Simulation summary

With r²SCAN, we obtain for Ba$_2$TeBrCl$_2$ [I4/mmm, No. 139] a formation energy from the elements of -2.42 eV atom⁻¹.
With GW (G₀W₀@PBEsol), we obtain for ScGa2AlN4 [P-4m2] a calculated E$_g$ (direct) of 3.724 eV.
With r²SCAN, we obtain for K$_3$LuB$_2$O$_6$ [Pnma, No. 62] a formation energy from the elements of -2.68 eV atom⁻¹.
Calculations on barium iridium phosphide (BaIr$_2$P$_2$) [I4/mmm, No. 139] with PET-OMAD-S (machine-learned potential) yield a polycrystalline shear modulus in the Voigt-Reuss-Hill approximation of 55.77 GPa, an aggregate Young's modulus Y (VRH) of 140.6 GPa, an elastic tensor component C$_{11}$ of 217.1 GPa, an elastic tensor component C$_{12}$ of 92.76 GPa, an elastic tensor component C$_{13}$ of 53.96 GPa and an elastic tensor component C$_{33}$ of 110.6 GPa.
With MACE-MPA-0+D3(BJ) (machine-learned potential), we obtain for ordered In$_{0.5}$Ga$_{0.5}$Te [R3m, No. 160] a volume of 31.4 Å³/atom.
With PBE, we obtain for ZrAlCSi [P4/mmm, No. 123] (remark: doubtful: it includes the strain energy of another functional's geometry) a formation energy from the elements of 0.23 eV atom⁻¹.
With r2SCAN+U, we obtain for Li7Mn2O6F3 [C2/m] (remark: the magnetic order is undecided) a maximum local moment m$_{max}$ of 2.61 μ_B, a volume magnetization μ$_{0M}$ of 0.00 T and a ferromagnetic stabilization energy relative to the lowest competing magnetic order of 0.0 meV per magnetic atom.
Calculations on hafnium titanium carbide (Hf$_2$TiC$_3$) [P$\bar{3}$m1, No. 164] with PBE yield a volume of 11.8 Å³/atom.
Calculations on ordered Mg$_{0.25}$Zn$_{0.75}$Se [Cm, No. 8] with PBE+D3 yield a formation energy from the elements of -0.79 eV atom⁻¹.
With r²SCAN, we obtain for TbIrBi intermetallic [P6$_3$mc, No. 186] a shear modulus of 29 GPa and a modulus of elasticity of 79 GPa.
Calculations on 4H hexagonal elemental silver (-1.5% biaxial strain in the (0001) plane) with r²SCAN yield a volume of 17.0 Å³/atom. In experiments on unstrained Ag (P63/mmc), the volume is 18.04 Å³/atom (diffraction).
With PBEsol, we obtain for Y4Bi3As [Pm-3m] (remark: doubtful: the k-mesh, or the interpolation on it, may be too coarse) a mean coefficient of linear thermal expansion at T = 300 K of 12.25 ppm/°C and a heat-capacity-weighted average of the mode Grüneisen parameters at 300 K of 1.681.
With r2SCAN+rVV10, for the best-conducting or the mean polarisation, we obtain for CaLi$_2$C$_6$P [P3m1, No. 156] a first plasmon energy E$_p$ (best-conducting or mean polarisation) of 1.84 eV.
Calculations on lithium indium bromide (LiInBr$_4$) [I$\bar{4}$, No. 82] with r2SCAN+rVV10 yield a hydrostatic piezoelectric coefficient d$_h$ of 0.0 pC/N, a maximum shear-mode piezoelectric charge coefficient of 27.1 pC/N and a k²_max (thickness-shear mode) of 5.1 %.
Calculations on SiGe$_3$ on Si (ε = +1.4%) with LDA (remark: positive if it keeps its carrier in the second material) yield a VBM offset of -0.451 eV and a conduction band edge offset of 0.235 eV.
With r2SCAN+U, we obtain for MnGeO3 [C2/m] a volume of 11.1 Å³/atom. In experiments on MnGeO3 (Pbca), the volume is 12.07 Å³/atom (diffraction).